cubic perovskite BaNbO3 (space group Pm-3m), pH: 7
functional: a Pourbaix diagram (r²SCAN, with tabulated energies of ions and oxides)
driving force to decompose in water at pH 7 and 1.23 V: 0.44 eV per atom
share of its atoms other than O and H that dissolve or leave as gas at pH 7 and 1.23 V: 50 %